Calculated properties

orthorhombic WRu4Co3 [Cmm2, no. 35], at 1.5 GPa by PBEsol+DMFT => Sommerfeld coefficient γ 33.760 mJ/(mol K²)
rhombohedral HfTi2V2N5 [R3m, no. 160] by PBEsol+DMFT => Sommerfeld coefficient γ 31.17 mJ/(mol K²)
orthorhombic PrFeSi2 [Cmcm, no. 63] by PBEsol+DMFT => Sommerfeld coefficient γ 7.172 mJ/(mol K²)
hexagonal La3PdAl3Si2 [P-62m, no. 189] by PBEsol+DMFT => Sommerfeld coefficient γ 8.559 mJ/(mol K²)
MnCo2 [Cmcm], (010) surface, 6.3 Å film by PBEsol+DMFT => Sommerfeld coefficient γ 31.95 mJ/(mol K²)
tetragonal Al4MnCu [P4/mmm, no. 123] by PBEsol+DMFT => Sommerfeld coefficient γ 4.278 mJ/(mol K²)
tetragonal FeSiAl [I4mm, no. 107] by PBEsol+DMFT => Sommerfeld coefficient γ 19.047 mJ/(mol K²)
monoclinic ordered TiBr2I0.5Cl0.5 [Pm, no. 6] by PBEsol+DMFT => Sommerfeld coefficient γ 18.316 mJ/(mol K²)
MnFe3Ge4 [R3], on the lattice of MnFe3Si4 by PBEsol+DMFT => Sommerfeld coefficient γ 34.272 mJ/(mol K²)
tetragonal Ti2Ir2Co2ZnGa [P-4m2, no. 115] by PBEsol+DMFT => Sommerfeld coefficient γ 29.368 mJ/(mol K²)
tetragonal TiAuIn2 [P4/mmm, no. 123] by PBEsol+DMFT => Sommerfeld coefficient γ 6.396 mJ/(mol K²)
Ir4Co, (0001) film, about 11 Å thick ({111} on the underlying cubic axes), with Pt for the outermost Ir by PBEsol+DMFT => Sommerfeld coefficient γ 39.320 mJ/(mol K²)
tetragonal La2PdZnSb2O2 [P-4m2, no. 115] by PBEsol+DMFT => Sommerfeld coefficient γ 4.528 mJ/(mol K²)
tetragonal Y2Ni3AlGe4 [P-4m2, no. 115] by PBEsol+DMFT => Sommerfeld coefficient γ 9.12 mJ/(mol K²)
orthorhombic WMo2Si6 [Fmmm, no. 69] by PBEsol+DMFT => Sommerfeld coefficient γ 1.530 mJ/(mol K²)
Heusler NbCo2Al [Fm-3m, no. 225] by PBEsol+DMFT => Sommerfeld coefficient γ 25.520 mJ/(mol K²)
tetragonal TiNi4P2 [P42/mnm, no. 136] by PBEsol+DMFT => Sommerfeld coefficient γ 22.652 mJ/(mol K²)
tetragonal Ti2ZnAl [P4/mmm, no. 123] by PBEsol+DMFT => Sommerfeld coefficient γ 11.832 mJ/(mol K²)
monoclinic Ti2TaW6 [C2/m, no. 12] by PBEsol+DMFT => Sommerfeld coefficient γ 20.574 mJ/(mol K²)
rhombohedral Ti3Se5Te [R3, no. 146] by PBEsol+DMFT => Sommerfeld coefficient γ 5.949 mJ/(mol K²)
orthorhombic RuB2 [Pmmn, no. 59], -0.5% biaxial strain in the (010) plane by PBEsol+DMFT => Sommerfeld coefficient γ 1.413 mJ/(mol K²) [lab value: RuB2 (Pmmn): Sommerfeld coefficient 1.65 mJ/(mol K²) (from 0.085 to 3 K, from the heat capacity, on a polycrystal)]
TiIn [P4/mmm], on the lattice of MnIn by PBEsol+DMFT => Sommerfeld coefficient γ 4.288 mJ/(mol K²)
IrCo4Al2 [R3m] by PBEsol+DMFT => Sommerfeld coefficient γ 76.93 mJ/(mol K²)
B20 MnGe, -2% biaxial strain in the (111) plane by PBEsol+DMFT => Sommerfeld coefficient γ 17.762 mJ/(mol K²) [lab value: unstrained MnGe (P213): Sommerfeld coefficient 16 mJ/(mol K²)]
monoclinic Zr2TiPdNi3P4 [Pm, no. 6] by PBEsol+DMFT => Sommerfeld coefficient γ 6.86 mJ/(mol K²)
tetragonal IrCo3Al4 [P4/mmm, no. 123] by PBEsol+DMFT => Sommerfeld coefficient γ 11.352 mJ/(mol K²)
Ta5Sn, (010) film, about 14 Å thick ({110} on the underlying cubic axes), with Nb for the outermost Ta by PBEsol+DMFT => Sommerfeld coefficient γ 16.680 mJ/(mol K²)
NdCoSi3 [I4mm] by PBEsol+DMFT => Sommerfeld coefficient γ 4.380 mJ/(mol K²)
ZrMoN2 [P-6] by PBEsol+DMFT => Sommerfeld coefficient γ 2.340 mJ/(mol K²)
orthorhombic ScNiGa2 [Cmcm, no. 63], (001) surface, 6.4 Å film by PBEsol+DMFT => Sommerfeld coefficient γ 7.652 mJ/(mol K²)
alpha-Sr2VO4 [I4/mmm, no. 139] by PBEsol+DMFT => Sommerfeld coefficient γ 34.440 mJ/(mol K²)
orthorhombic Co2Ge [Pnma, no. 62] by PBEsol+DMFT => Sommerfeld coefficient γ 18.702 mJ/(mol K²)